Calculated properties

Formula & Space group & System & observed & Method & Remark & Result \\
\hline
TaNbB2 & P-6m2 & on the lattice of TaNbC2 & - & r²SCAN & - & N(E) within ~0.2 eV of EF 0.134 states/eV per atom; isotropically averaged Drude plasma energy 2.868 eV; ab-plane unscreened plasma frequency 2.332 eV; Drude plasma frequency for light polarized along c 3.714 eV; ⟨ρλ⟩ (orientational average) 37.73 10⁻¹⁶ Ω m²; basal-plane ρλ 53.02 10⁻¹⁶ Ω m² \\
half-Heusler BiNiMg & - & - & - & LDA & - & N(E) within ~0.2 eV of EF 0.458 states/eV per atom; average Fermi velocity 7.120 10⁵ m/s \\
A15 InNb₃ & - & - & - & SCAN & - & N(E) within ~0.2 eV of EF 1.440 states/eV per atom \\
B2 RuTi & No. 221 & P = 3 GPa & - & r²SCAN & - & N(E) within ~0.2 eV of EF 0.238 states/eV per atom; average Fermi velocity 6.785 10⁵ m/s \\
cubic titanium monosilicide & No. 225 & - & - & GGA-PBEsol & - & N(E) within ~0.2 eV of EF 0.300 states/eV per atom; average Fermi velocity 3.494 10⁵ m/s \\
L12 Pt₃Sc & - & - & - & LDA & - & N(E) within ~0.2 eV of EF 0.715 states/eV per atom; average Fermi velocity 3.788 10⁵ m/s \\
tetragonal iridium dioxide & No. 136 & P = 6 GPa & - & GGA-PBEsol & - & N(E) within ~0.2 eV of EF 0.461 states/eV per atom; GH 98.83 GPa; aggregate Young's modulus Y (VRH) 269.5 GPa; single-crystal elastic constant C11 354.3 GPa; single-crystal elastic constant C12 315.7 GPa; single-crystal elastic constant C13 247.0 GPa \\
TiWN2 & P-6m2 & - & - & WC & - & N(E) within ~0.2 eV of EF 0.228 states/eV per atom; average Fermi velocity 2.393 10⁵ m/s \\
rock salt scandium mononitride & No. 225 & - & - & GGA-PBE & - & N(E) within ~0.2 eV of EF 0.020 states/eV per atom; GH 159.2 GPa; aggregate Young's modulus Y (VRH) 378.5 GPa; single-crystal elastic constant C11 398.2 GPa; single-crystal elastic constant C12 104.8 GPa; single-crystal elastic constant C44 168.2 GPa \\
Cu3Au-type Pb₃Na & - & - & - & r²SCAN & - & N(E) within ~0.2 eV of EF 0.482 states/eV per atom \\
rock salt hafnium monocarbide & No. 225 & - & - & GGA-PBEsol & - & N(E) within ~0.2 eV of EF 0.145 states/eV per atom; isotropically averaged Drude plasma energy 3.549 eV; ⟨ρλ⟩ (orientational average) 27.08 10⁻¹⁶ Ω m² \\
SrZn2Sb2 & P-3m1 & +4.5% biaxial strain in the (0001) plane & - & PBE+D3(BJ) & doubtful & N(E) within ~0.2 eV of EF 0.075 states/eV per atom \\
tetragonal lanthanum iridium silicide LaIrSi₃ & No. 107 & (001)-plane biaxial strain: +2% & - & GGA-PBEsol & - & N(E) within ~0.2 eV of EF 0.341 states/eV per atom; isotropically averaged Drude plasma energy 3.999 eV; ab-plane unscreened plasma frequency 3.982 eV; Drude plasma frequency for light polarized along c 4.034 eV; ⟨ρλ⟩ (orientational average) 18.27 10⁻¹⁶ Ω m²; basal-plane ρλ 18.93 10⁻¹⁶ Ω m² \\
B1 zirconium mononitride & - & - & ZrN (Fm-3m): plasma energy = 8.07 eV (film, 295 K, Drude-Lorentz fit to published optical spectra) & GGA-PBEsol & - & N(E) within ~0.2 eV of EF 0.328 states/eV per atom; average Fermi velocity 10.30 10⁵ m/s; isotropically averaged Drude plasma energy 8.890 eV; ⟨ρλ⟩ (orientational average) 6.642 10⁻¹⁶ Ω m² \\
hexagonal hafnium carbide HfC₂ & No. 191 & same cell size and shape as HfB₂ & - & GGA-PBEsol & - & N(E) within ~0.2 eV of EF 0.291 states/eV per atom; average Fermi velocity 8.259 10⁵ m/s \\
orthorhombic titanium palladium germanide TiPdGe₂ & No. 31 & - & - & GGA-PBEsol & - & N(E) within ~0.2 eV of EF 0.351 states/eV per atom \\